DFT results

1. amorphous Zn$_{0.56}$Ga$_{0.29}$Zr$_{0.15}$O$_{1.29}$: r2SCAN+rVV10 (remark: a learned potential made the glass) constant-volume specific heat (harmonic approximation, 100 K) 0.220 J/g·K, constant-volume specific heat (harmonic approximation, 150 K) 0.319 J/g·K, constant-volume specific heat (harmonic approximation, 200 K) 0.394 J/g·K, constant-volume specific heat (harmonic approximation, 250 K) 0.449 J/g·K, constant-volume specific heat (harmonic approximation, 300 K) 0.489 J/g·K, constant-volume specific heat (harmonic approximation, 400 K) 0.539 J/g·K
2. Ag$_{2}$ZnSiSeS$_{3}$ (Cm, #8): r2SCAN+rVV10 max. AOFM for longitudinal acoustic waves 8.89 10⁻¹⁵ s³/kg, Brillouin figure (n⁷p²/ρv)_max 796.2 10⁻⁹ m² s/kg, pressure coefficient of the mean refractive index 5.80 10⁻³ per GPa, maximum stress-optic constant C 53 per TPa
3. rutile MnF$_{2}$ (P4$_{2}$/mnm, #136): PBE0 C$_{33}$ 167 GPa, C$_{44}$ 29.7 GPa, C$_{66}$ 70.1 GPa; vs measured: C33 167.6 GPa (rutile, single crystal, resonance frequency), C44 30.9 GPa (295 K, average of earlier room-temperature measurements), C66 74.42 GPa (single crystal, 200 K, ultrasonic velocity)
4. MnIr (Cmmm): TASK (remark: not the ground state) magnetic moment 1.66 Bohr magnetons per atom
5. Rb$_{4}$HCl$_{2}$Br (P2/m, #10), +1% [100] uniaxial strain: HSE lowest zone-center optical phonon frequency (negative if imaginary) 35.62 cm-1
6. film of AgGaS$_{2}$ (110) [I$\bar{4}$2d] on SrCaGe (001) [Pnma]: r2SCAN+rVV10 with HSE06 band edges E$_{v}$(AgGaS$_{2}$) - E$_{v}$(SrCaGe) -0.89 eV, E$_{c}$(AgGaS$_{2}$) - E$_{c}$(SrCaGe) 0.53 eV
7. RhPtSb2 (P-3m1): r²SCAN electron–phonon coupling constant λ 0.70, Σλ_ν/λ for the three lowest phonon branches (ν = 1–3) 57 %, superconducting critical temperature T$_{c}$ 2.7 K, superconducting Tc from anisotropic theory 2.9 K, T$_{c}$^McMillan 2.9 K, Allen-Dynes superconducting critical temperature 3.0 K
8. Sc$_{4}$BBi$_{2}$ (I4/mmm, #139), (101) facet, terminated by half a plane of Bi over Sc: r²SCAN avg. surface energy γ$_{s}$ 1.14 J/m^2, average isotropic surface stress (positive = tensile) 0.9 N/m
9. CaCoIn$_{5}$ (P4/mmm, #123): r²SCAN magnetic moment 0.00 Bohr magnetons per atom
10. CrP$_{2}$ (C2/m, #12): r²SCAN real part of the dielectric function at 633 nm 20, imaginary part of the relative permittivity at 633 nm 12
11. Y3CuSiS7 (P63), Y vacancy: r2SCAN with HSE06 band edges (remark: further charges may be stable) (3+/1+) level relative to the valence band maximum 0.11 eV, (3+/1+) level's depth below the conduction band minimum 2.64 eV, (2-/3-) level relative to the valence band maximum 1.35 eV, (2-/3-) level's depth below the conduction band minimum 1.40 eV
12. LaSeF (P$\bar{6}$m2, #187): r²SCAN effective mass of electrons in the (001) plane 0.44 m_0, electron effective mass along c 0.39 m_0
13. TiCu$_{2}$Al/Ge (111) interface: r²SCAN energy per unit interface area 0.51 J/m^2
14. Ba$_{2}$PbO$_{4}$ (001) [I4/mmm] covered by BiSe$_{2}$ (10$\bar{1}$) [C2/m]: r2SCAN+rVV10 shortest film–substrate distance 2.12 angstrom
15. NbCu$_{3}$Po$_{4}$ (P$\bar{4}$3m, #215): HSE calculated band-gap energy 1.16 eV
16. Pu$_{2}$SbTe (P4/mmm, #123): r2SCAN+rVV10 N_6d(E$_{F}$) of Pu in states/(eV·Pu atom) 0.26, N_5f(E$_{F}$) of Pu in states/(eV·Pu atom) 2.55, N_5s(E$_{F}$) of Sb in states/(eV·Sb atom) 0.004, N_5p(E$_{F}$) of Sb in states/(eV·Sb atom) 0.13, N_5s(E$_{F}$) of Te in states/(eV·Te atom) 0.003, N_5p(E$_{F}$) of Te in states/(eV·Te atom) 0.042
17. MgNi$_{2}$Al (Fm$\bar{3}$m, #225): r²SCAN interband contribution to ε$_{2}$ at 0.5 eV 6.1, interband contribution to ε$_{2}$ at 0.75 eV 4.9, interband contribution to ε$_{2}$ at 1 eV 8.0, interband contribution to ε$_{2}$ at 1.25 eV 9.3, interband contribution to ε$_{2}$ at 1.5 eV 9.4, interband contribution to ε$_{2}$ at 2 eV 9.4
18. Y$_{6}$SiTe$_{3}$S$_{2}$ (C2/m, #12): r²SCAN density of electronic states g(E) within roughly 0.4 eV on either side of the Fermi level 0.366 states/eV per atom
19. Mg$_{3}$SeS$_{2}$ (Cc, #9): r²SCAN lattice thermal conductivity along the a axis at 300 K from the Boltzmann transport equation with r2SCAN 14.25 W m-1 K-1, phonon thermal conductivity along b at 300 K from r²SCAN Boltzmann transport calculations 12.07 W m-1 K-1, c-axis phonon thermal conductivity κ$_{ph}$ at T = 300 K (Boltzmann transport equation, r²SCAN meta-GGA) 14.32 W m-1 K-1, Λ$_{50}$ at 300 K (phonon BTE, r2SCAN) 104.3 nm, lattice contribution to the thermal conductivity at 300 K (directional average, single isotope per element, r2SCAN + BTE) 14.06 W m-1 K-1, four-phonon (4ph) share of scattering among the phonons responsible for heat transport at 300 K from the Peierls–Boltzmann equation in r2SCAN 8.0 %
20. CaSn$_{3}$Se$_{4}$ (Pm, #6): r2SCAN+rVV10 mean Bader charge on calcium atoms 1.51 e, mean Bader charge on tin atoms 0.90 e, mean Bader charge on selenium atoms -1.05 e
21. Hf$_{2}$Mn$_{3}$Si (C2/m, #12): r2SCAN with spin–orbit coupling μ₀M_spin 0.21 T
22. LaErIr2 (P4/mmm), (103) surface: GGA-PBEsol workfunction 3.04 eV
23. CrSnSe$_{2}$ (P1, #1): r²SCAN m*$_{h}$ (17° off [10$\bar{1}$]) 0.48 m_0, effective hole mass along a direction 3° from the a axis 1.1 m_0, hole effective mass m$_{h}$* at 14° from the b* axis 4.2 m_0
24. larsenite (PbZnSiO$_{4}$): r²SCAN electron effective mass m* 0.85 m_0